lead zirconium sulfide (Pb3Zr2S3) [P-6m2, no. 187], NM calculation by r²SCAN -> calculated density 7.69 g/cm³, crystal binding energy relative to isolated atoms 4.67 eV per atom, DOS(EF) 0.648 per eV per atom
SnS grown at 700 °C (anion share 0.9) with Na at a doping level of 10^20.2 cm⁻³ by our DFT code (r2SCAN) -> log10 of the hole concentration in cm⁻³ 20.45, log₁₀ of the charge carried by compensating defects in e per cm³ 15.96
MoSSe [P-3m1], sheet, 4 layers by PET-MAD-S 1.6+D3(BJ) (machine-learned potential) -> cleaving energy 0.48 J m⁻²
SiO2 [I4/mmm], at 3 GPa by r²SCAN (remark: doubtful) -> directionally averaged hole effective mass (harmonic mean) 2.075 mₑ
SiH2I(CH3) by Quantum ESPRESSO (B86bPBE-XDM) -> E_lat 50.1 kJ/mol, volume per mole of formula units 70.6 cm³/mol
PtO2 [P42/mnm], on the lattice of SnO2 by GGA-PBEsol -> electronic DOS in a window of about ±0.2 eV centered on the Fermi energy 0.694 states/eV per atom
TiN2 [I4/mcm] by r²SCAN -> volume per atom 8.2 A^3/atom
Ra2Sn intermetallic [Pnma, no. 62] by r²SCAN -> magnetization M 0.00 μB/atom
chromium phosphide (Cr2P) [P-62m, no. 189] by r²SCAN -> calculated density 5.66 g/cm³, signed distance to the hull of all other phases (positive above) -24 meV atom⁻¹, crystal binding energy relative to isolated atoms 3.86 eV per atom, DOS(EF) 0.59 per eV per atom
Pt2Al3 intermetallic [P-3m1, no. 164] by GGA-PBE -> electronic DOS in a window of about ±0.2 eV centered on the Fermi energy 0.182 states/eV per atom
α-Fe2O3 [R-3c, no. 167] by PBE+U -> magnetization M 0.00 μB/atom; vs experiment: saturation moment per atom 0.002 μB (α (hematite), in a saturating field, along perpendicular to [111], weak ferromagnetic moment of canted antiferromagnet)
AsCa2H [Cmcm, no. 63] by the Wannier-Mott model (on r2SCAN's masses and permittivity) -> exciton radius in the hydrogenic Wannier-Mott model 19.8 Å, exciton binding energy in the hydrogenic Wannier model 0.051 eV
Ge2O6Ti [P42/mnm, no. 136] by HSE -> calculated smallest valence-to-conduction band separation at the same k-point 3.27 eV
Hf3Ti2Ir3Cu intermetallic [P63/mcm, no. 193] by r²SCAN -> calculated density 13.82 g/cm³, signed distance to the hull of all other phases (positive above) 103 meV atom⁻¹, crystal binding energy relative to isolated atoms 6.67 eV per atom, DOS(EF) 0.69 per eV per atom
K3Ni2O6 [P1, no. 1] by r²SCAN -> calculated density 2.75 g/cm³, crystal binding energy relative to isolated atoms 3.81 eV per atom
BaMgF4 [I41/a] by r2SCAN0 -> volume per atom 16.2 A^3/atom; vs experiment: BaMgF4 (Cmc21): volume 14.47 Å³/atom (150 K, diffraction)
TlBiTe2 [R-3m] by HSE -> calculated smallest valence-to-conduction band separation at the same k-point 0.67 eV
AuITe2 [Pmma, no. 51] by r2SCAN+rVV10 -> volume per atom 31.0 A^3/atom; vs experiment: volume 30.24 Å³/atom (diffraction)
Ba4CaO5 [I4] by r2SCAN+rVV10 -> formation enthalpy -2.87 eV per atom
tetragonal C2Sr [I4/mmm, no. 139], uniaxial ε_[110] = +2%, ε⊥ = 0 by r²SCAN -> energy difference ΔE with respect to the unstrained lattice 2.131 meV atom⁻¹, uniaxial stress (tension positive) 1.798 GPa
vanadium tantalum carbide (VTaC2) [I41/amd, no. 141] by PET-OMat-S (machine-learned potential) -> Hill-averaged shear modulus GH 180.3 GPa, aggregate Young's modulus Y (VRH) 449.2 GPa, C11 596.5 GPa, C12 152.6 GPa, C13 138.7 GPa, C33 596.5 GPa
rubidium sodium lead oxide (RbNaPb2O3) [R32, no. 155] by r²SCAN -> mh* along the heaviest direction 5.71 mₑ, DOS effective mass md* for holes 1.19 mₑ, VB1–VB2 splitting at the VBM 1.22 eV, minimum energy spacing between the highest and second-highest valence bands near the band edge 1.12 eV
TaAs [I41md] by GGA-PBE -> calculated density 12.08 g/cm³, signed distance to the hull of all other phases (positive above) -35 meV atom⁻¹, crystal binding energy relative to isolated atoms 6.10 eV per atom, DOS(EF) 0.05 per eV per atom
AlB2-type B2Ti [P6/mmm, no. 191] by r²SCAN -> c-axis resistivity scaling figure of merit (ρ0λ) 26.66 10⁻¹⁶ Ω m²